With HISS, we obtain for RhSi2 (Fm-3m) (remark: without LO-TO splitting) a maximum zone-center phonon frequency (no LO-TO splitting) of 300 cm^-1.

Calculations on cubic perovskite rubidium cobalt fluoride with r2SCAN+U (remark: without LO-TO splitting) yield a maximum zone-center phonon frequency (no LO-TO splitting) of 393 cm^-1. In the lab, it shows a highest zone-centre phonon of 372.6 cm⁻¹ (infrared reflectivity fit).

Calculations on tetragonal AgCu2SbSe4 (I-42m, tetragonal) with DFT-r2SCAN (remark: without LO-TO splitting) yield a maximum zone-center phonon frequency (no LO-TO splitting) of 216 cm^-1.

Calculations on cubic PdSnTe (F-43m, cubic) with DFT-HSE06 (remark: without LO-TO splitting) yield a maximum zone-center phonon frequency (no LO-TO splitting) of 104 cm^-1.

Calculations on trigonal Rh2In3 (P-3m1, trigonal) (at 8 gigapascals) with HSE03 (remark: without LO-TO splitting) yield a maximum zone-center phonon frequency (no LO-TO splitting) of 220 cm^-1.

With SevenNet-l3i5 (machine-learned potential), we obtain for Ag3In2GaO6 (C2/m) (remark: without LO-TO splitting) a maximum zone-center phonon frequency (no LO-TO splitting) of 580 cm^-1.

With DFT-r2SCAN, we obtain for WCo5 (P-62m) (on the lattice of CuCo5) (remark: without LO-TO splitting) a maximum zone-center phonon frequency (no LO-TO splitting) of 303 cm^-1.

Calculations on triclinic AuCu4Ni2 (P-1, triclinic) with EAM (force field) (remark: without LO-TO splitting) yield a maximum zone-center phonon frequency (no LO-TO splitting) of 244 cm^-1.

Calculations on monoclinic Pb2SnZnSe4 (Pm, monoclinic) with MACE-MPA-0 (machine-learned potential) (remark: without LO-TO splitting) yield a maximum zone-center phonon frequency (no LO-TO splitting) of 190 cm^-1.

Calculations on tetragonal Hg5SSe4 (I4/mmm, tetragonal) with SevenNet-l3i5 (machine-learned potential) (remark: without LO-TO splitting) yield a maximum zone-center phonon frequency (no LO-TO splitting) of 187 cm^-1.

Calculations on cubic Zn6SnSiNF (F-43m, cubic) with DFT-PBEsol (remark: without LO-TO splitting) yield a maximum zone-center phonon frequency (no LO-TO splitting) of 369 cm^-1.

With r2SCAN+U+rVV10, we obtain for rhombohedral Ni2Ge(BO3)2 (R-3, rhombohedral) (remark: has imaginary modes; without LO-TO splitting) a maximum zone-center phonon frequency (no LO-TO splitting) of 1181 cm^-1.